[r2SCAN+rVV10] monoclinic (SCl3)(ICl4) (space group P2_1/c): mean atoms-in-molecules (AIM) basin volume for S = 13.6 Å3, mean atoms-in-molecules (AIM) basin volume for I = 26.8 Å3, mean atoms-in-molecules (AIM) basin volume for Cl = 29.0 Å3
[r2SCAN] rhombohedral Ni3PtGa3Al (space group R3): interband ε2 at 0.5 eV = 27, interband ε2 at 0.75 eV = 54, interband ε2 at 1 eV = 35, interband ε2 at 1.25 eV = 31, interband ε2 at 1.5 eV = 27, interband ε2 at 2 eV = 21
[r2SCAN] La5YIn6 (space group Immm): real relative permittivity (n² − k²) at 633 nm = -3.7, imaginary part of the dielectric constant at a wavelength of 633 nm = 22
[LDA] Ba2YCu4O8 (Y124): cell length a = 3.794 Å, b-axis length = 26.434 Å, c-axis lattice parameter = 3.793 Å [experiment: a = 3.842, c = 27.235 Å (orthorhombic Y124, Ammm, ceramic, Ammm setting, X-ray diffraction, on the paper's own axes)]
[LDA] monoclinic CoPS3 (space group C2/m) (remark: doubtful: it relaxed to a cell whose proportions differ from the given one's by over 8%): volume per atom = 16.0 Å³/atom
[r2SCAN+U shifted to the HSE06 gap] triclinic NaLi2TiCl6 (space group P1): theoretical absorption threshold measured from the band-gap energy = 0.17 eV, direct absorption onset at α = 10 μm⁻¹ = 4.61 eV, direct optical absorption coefficient α at λ = 589 nm = 0.00 per μm, ideal solar conversion efficiency of a 0.5 micron thick PV cell without phonon-assisted absorption = 1.9 %
[r2SCAN+rVV10 with HSE06 band edges] cubic CaTe2 (space group Pa-3), O at the Te position: unpaired electron count at charge 0 = 0.00, unpaired electron count at charge -1 = 1, unpaired electron count at charge -2 = 0.00
[r2SCAN] orthorhombic Sr7Ag2Au2 (space group Imm2): density of states at the Fermi energy including spin-orbit interaction = 0.64 per eV per atom
[r2SCAN] KEu2TaO6 (space group C2/m): depth of the opposite-spin VBM below the overall VBM = 0.88 eV, energy separation between the spin-up and spin-down conduction band minima = 3.60 eV
[LDA] orthorhombic ordered Cd0.6Zn0.4Se (space group Imm2): theoretical Eg (direct) = 0.531 eV [experiment: Cd0.6Zn0.4Se (alloy, hexagonal wurtzite, P63mc): band gap 2.2 eV (film, 300 K, optical transmission)]
[PBEsol+SOC] cubic Ni2ZrSn (space group Fm-3m): ħω_ph at 50% of cumulative ρ(77 K) = 7.2 meV
[HSE06] 2H-MoS2, complex of F at the S position and P at the S position: binding energy ((F_S-P_S)⁰ formed from F_S⁺¹ + P_S⁻¹, energy cost of separating the pair) = 0.48 eV, binding energy ((F_S-P_S)⁻¹ formed from F_S⁰ + P_S⁻¹, energy cost of separating the pair) = 0.03 eV
[r2SCAN with HSE06 band edges] hexagonal Ag2HfF6 (space group P-62m), Ag self-interstitial: zero-phonon energy for hole capture at a centre of charge -1 = 3.29 eV, structural relaxation energy after a defect of charge -1 captures a hole = 0.80 eV, mean phonon energy Eph for capture of a hole by the -1 charge state = 37 meV, lower limit on the Huang–Rhys factor for hole capture by a center of charge -1 = 21.7, classical activation energy for non-radiative capture of a hole by the defect with charge -1 = 1.94 eV, PL band maximum ħω_max for radiative capture of a VBM hole in charge state -1 = 2.49 eV
[PET-MAD-S 1.6 (machine-learned potential)] Sn5GeSi4C2 (space group Cm), +1% biaxial strain in the (001) plane (remark: without LO-TO splitting): highest Γ-point phonon frequency = 776 cm⁻¹
[r2SCAN] cubic YPd4Au3O12 (space group Im-3) (remark: metallic, and in good metals electrons carry most of the heat): bulk/shear modulus ratio = 4.05, longitudinal wave speed cL = 5.40 km/s, transverse sound velocity = 2.33 km/s, Debye-averaged speed of sound = 2.63 km/s, Debye temperature θD = 348 K, lower limit of lattice thermal conductivity = 1.1 W/(m·K)
[PBEsol] tetragonal Cu3Al (space group I4/mmm): lowest Γ-point phonon frequency excluding acoustic modes (imaginary reported as negative) = 153.0 cm⁻¹
[r2SCAN+rVV10] tetragonal ordered GeTe0.5Se0.5 (space group P4/mmm), -1% uniaxial strain along [110]: volume per atom = 23.9 Å³/atom
[HSE06] rhombohedral Rb3(B12H12)Cl (space group R-3m): theoretical minimum direct band gap = 6.46 eV, theoretical fundamental gap including spin–orbit effects = 6.40 eV
[r2SCAN] orthorhombic Sr2MoO4 (space group Immm): TN = 355 K, mean-field critical temperature = 782 K, width of the magnon spectrum = 338 meV, maximum magnon velocity = 89 km/s
[r2SCAN] tetragonal Ca2PdCu3Sn4 (space group P-4m2): unscreened plasma energy of the conduction electrons = 5.52 eV, lowest principal unscreened plasma frequency = 4.09 eV, lowest plasmon frequency = 12.56 eV, plasmonic FOM (−Re ε/Im ε) at 633 nm = 1.1, solar energy absorption of an opaque layer = 34 %, visible transmittance T_vis at a film thickness of 10 nm = 46 %
[r2SCAN] ThCr2Si2-type BaPd2As2: unscreened plasma energy of the conduction electrons = 4.76 eV, lowest principal unscreened plasma frequency = 4.30 eV, lowest plasmon frequency = 3.01 eV, transparency window width above the plasmon energy = 0.00 eV, plasmonic FOM (−Re ε/Im ε) at 633 nm = 0.26, solar energy absorption of an opaque layer = 48 %
[r2SCAN] monoclinic Mg6SeS5 (space group C2/m): bulk/shear modulus ratio = 1.40, longitudinal wave speed cL = 7.15 km/s, transverse sound velocity = 4.33 km/s, Debye-averaged speed of sound = 4.78 km/s, Debye temperature θD = 542 K, lower limit of lattice thermal conductivity = 1.3 W/(m·K)
[r2SCAN with the gap of HSE06, with independent particles] tetragonal GaZrNbO6 (space group I-4), gap: HSE06, wavelength: 193, period: 100, width: 30, height: 150: 193 nm refractive index (RI) of the film = 2.39, film extinction coefficient at 193 nm = 1.22
[r2SCAN] Hf2Fe3Ru (space group P63/mmc): Hf 5d electron count per atom (filled states) = 3.1, mean energy of the filled hafnium 5d states measured from the Fermi level = -2.58 eV, Fe 3d electron count per atom (filled states) = 6.7, mean energy of the filled iron 3d states measured from the Fermi level = -2.75 eV, Ru 4d electron count per atom (filled states) = 7.4, mean energy of the filled ruthenium 4d states measured from the Fermi level = -3.02 eV
[a learned potential] arsenic-sulfur glass (32 at.% As and 68 at.% S): density (d) = 2.777 g cm⁻³, atomic density = 36.535 atoms/nm³, mean coordination number (MCN) = 2.318
[r2SCAN] orthorhombic Pt2Zn3 (space group Fdd2): density of states at the Fermi energy including spin-orbit interaction = 0.28 per eV per atom, cohesive energy with SOC = 3.41 eV per atom
[r2SCAN] tetragonal Co2ZnSi (space group P4/mmm): volume per atom = 10.9 Å³/atom
[r2SCAN with HSE06 band edges] ErAu2/3C-SiC (110) Schottky junction (remark: this method failed its lab check; 4f levels left out): Ec − EF at the interface = 0.74 eV, EF − Ev at the interface = 1.49 eV
[r2SCAN+rVV10] orthorhombic C10H10Br2CdN2 (space group Pnnm): E_form = -0.14 eV per atom
[HSE06] tetragonal MgSe (space group I4/mcm): theoretical bandgap energy = 2.95 eV [experiment: MgSe (zinc blende, F-43m): band gap 4.05 eV (300 K)]
[r2SCAN+U] triclinic Li2AgUBr8 (space group P-1): energy above the convex hull = 42 meV atom⁻¹, crystal density = 4.32 g cm⁻³
[r2SCAN] Sc3Te2S2 (space group C2/m): rms vibrational amplitude of Sc in the a direction at 298 K = 0.094 Å, √⟨u_b²⟩ of Sc at 298 K = 0.094 Å, rms displacement of Sc along c at 298 K = 0.093 Å, rms vibrational amplitude of Te in the a direction at 298 K = 0.090 Å, √⟨u_b²⟩ of Te at 298 K = 0.096 Å, rms displacement of Te along c at 298 K = 0.082 Å